We ran r2SCAN+rVV10 on RbLi₂AsI₆ (R3̄, no. 148) and found that its Rb-site V_zz is -2.47 ×10²¹ V/m², its η of the EFG at Rb is 0.00, its Rb quadrupolar coupling constant C_Q (absolute value) is 7.97 MHz, its max. NQR freq. (Rb) is 3.98 MHz, its Li-site V_zz is 0.007 ×10²¹ V/m² and its η of the EFG at Li is 0.00.
We ran r2SCAN with HSE06 band edges on interstitial H in MgSn(BO3)2 (R-3) and found that its photoluminescence linewidth at 300 K for recombination of a valence-band hole with the defect in charge state -1 is 1.04 eV.
When chalcopyrite AgAlSe2 (I-42d) (+2% uniaxial strain along [001]) is calculated with B1WC, the lowest q = 0 optical phonon frequency ν_opt (minus sign if imaginary) is 29.76 cm⁻¹.
We ran PET-OMat-S (machine-learned potential) on B-type scandia (at 3 gigapascals) and found that its V/N is 11.2 Å^3/atom. Measurements on Sc2O3 (Ia-3) at ambient pressure find a volume of 11.80 Å³/atom (diffraction).
We ran DFT-r2SCAN on a dilute Ru solute in Zr8N5 (P-4m2) and found that its solution energy of Ru relative to its pure element is 1.46 eV, its ΔH_sol(Ru) at saturation is 2.66 eV and its change in crystal volume on incorporating a single ruthenium impurity is -6.9 Å³.
When La₄CuO₇ (C2/m, no. 12) (absolute temperature 600 K) is calculated with DFT-r2SCAN, the median mean free path of heat-carrying phonons is 11 nm, the κ-weighted median phonon speed is 2.8 km/s and the median relaxation time τ of the heat carriers is 3.6 ps.
We ran r2SCAN+rVV10 on glassy (Ta₂O₅)₀.₄₂₆(Ga₂O₃)₀.₂₁₃(TiO₂)₀.₃₆₁ (remark: a learned potential made the glass) and found that its isochoric specific heat capacity from harmonic phonons at 500 K is 0.438 J/g·K and its isochoric specific heat capacity from harmonic phonons at 600 K is 0.454 J/g·K.
We ran r2SCAN+U on Na₂SrCoV₂O₈ (P2₁/c, no. 14) and found that its density of states effective mass for electrons is 2.3 m_e, its effective conduction band density of states (300 K) is 8.7e+19 cm⁻³, its energy separation to the next conduction band of the same spin is 0.03 eV, its opposite-spin CB edge relative to the overall CB minimum is 0.36 eV, its valence-band hole effective mass is 12 m_e and its valence-band density-of-states effective mass is 9.6 m_e.
We ran DFT-r2SCAN on FeCo₅Ga₆ (Immm, no. 71) and found that its formation energy is -0.14 eV per atom.
We ran DFT-r2SCAN on Rb₃Ba₄AgHf₂Zr₂Nb₄O₂₄ (Cmm2, no. 35) and found that its B_0 is 172 GPa.
When Ni₃ZnAl₂ (P4/mmm, no. 123) (spin-orbit: if heavy) is calculated with phonons alone in r2SCAN, at 300 K, the phonon-limited electrical resistivity at 300 K is 7.11 μΩ·cm and the electron mean free path λ at 300 K (r2SCAN, with any SOC correction) is 14.3 nm.
When Li3Pa2USe6 (C2/m) is calculated with DFT-r2SCAN, the mean Li Bader volume is 4.0 Å³, the mean Pa Bader volume is 22.8 Å³, the mean U Bader volume is 22.0 Å³ and the mean Se Bader volume is 34.2 Å³.
We ran DFT-r2SCAN on C₃Si₃N₈ (P6̄, no. 174) and found that its B_0 is 288 GPa.
When LaRhCuGaSn (P4/nmm, no. 129) is calculated with DFT-r2SCAN, the shortest Rh–Ga bond length is 2.44 angstrom, the shortest Cu–Ga bond length is 2.51 angstrom, the shortest Rh–Sn bond length is 2.67 angstrom and the shortest La–Cu bond length is 3.25 angstrom.
We ran PET-OMAD-S+D3(BJ) (machine-learned potential) on ZrSe₅ (Cmcm, no. 63) (-2.4% axial strain along [001] at fixed cross-section) and found that its lowest q = 0 optical phonon frequency ν_opt (minus sign if imaginary) is 33.26 cm⁻¹.
We ran DFT-r2SCAN on VW₄Mo₄ (Fmmm, no. 69) and found that its real relative permittivity (n² − k²) at 633 nm is -0.46 and its optical dielectric constant (imaginary part, 633 nm) is 26.
We ran HSEsol on Ag₂Ga₂STe₃ (P3m1, no. 156) (at the lattice parameters of In₂Ga₂STe₃) and found that its calculated electronic band gap is 0.00 eV.
We ran DFT-r2SCAN on marcasite iron(II) disulfide and found that its calculated electronic band gap is 1.34 eV.
When Rh9Ir2Pd (P4/mmm) is calculated with DFT-r2SCAN, the mean Rh Bader volume is 13.6 Å³, the mean Ir Bader volume is 15.2 Å³ and the mean Pd Bader volume is 14.1 Å³.
We ran DFT-r2SCAN on Y3Pt4Ga2 (C2/m) and found that its ρλ product along the least favorable axis is 25.8 ×10⁻¹⁶ Ω m².
We ran DFT-r2SCAN on Ca₂LaNi₄Al₂ (C2/m, no. 12) and found that its shear elastic modulus is 27.3 GPa, its modulus of elasticity is 72.5 GPa, its Poisson ratio is 0.33, its density is 4.92 g/cm3, its B is 69.3 GPa and its universal anisotropy index A^U is 0.67.
When MnPd₁₂Bi₃ (Im3̄m, no. 229) is calculated with DFT-r2SCAN, the B_0 is 148 GPa.
When Si(SeO₃)₂ (P2₁/c, no. 14) (absolute temperature 600 K) is calculated with DFT-r2SCAN, the wavenumber below which vibrational modes carry 50% of the heat current is 68 cm⁻¹ and the wavenumber below which vibrational modes carry 90% of the heat current is 244 cm⁻¹.
When Rb₂PoCl₆ (I4/m, no. 87) is calculated with DFT-HSE06, the calculated electronic band gap is 4.35 eV.